Calculated properties

| compound | space group | expt. | method | zero-point volume expansion [% of volume] | volume V at T = 300 K [Å3/atom] | density at 300 K [g/cc] | bulk modulus without zero-point or thermal effects [GPa] | bulk modulus of elasticity at 0 K [GPa] | bulk modulus of elasticity at 300 K [GPa] |
|---|---|---|---|---|---|---|---|---|---|
| Cr3SnN | P-4m2 | - | DFT (r2SCAN) | 0.70 | 14.05 | 6.82 | 112 | 110 | 108 |
| Y5Ge3 | P63/mcm | density = 5.57 g/cm³ (Mn5Si3 type, X-ray diffraction) | DFT (r2SCAN) | 0.31 | 25.42 | 5.41 | 73 | 72 | 70 |
| Ti7NbN8 | Fm-3m | - | DFT (r2SCAN) | 0.74 | 9.75 | 5.75 | 298 | 291 | 287 |
| alpha-MoB | - | volume = 10.23 Å³/atom (diffraction), density = 8.77 g/cm³ (α, tetragonal), bulk modulus = 311 GPa (powder, angle-dispersive X-ray diffraction in a diamond anvil cell) | DFT (r2SCAN) | 0.58 | 10.38 | 8.54 | 324 | 317 | 314 |
| fct FePt | - | volume = 13.70 Å³/atom (diffraction); FePt (L1_0 tetragonal, P4/mmm): bulk modulus = 231 GPa (300 K, high-pressure synchrotron powder XRD); FePt (tetraferroplatinum, P4/mmm): density = 15.07 g/cm³ | DFT (r2SCAN) | 0.38 | 14.07 | 14.81 | 216 | 213 | 206 |
| Rh2As | Fm-3m | - | DFT (r2SCAN) | 0.36 | 15.50 | 10.03 | 209 | 206 | 201 |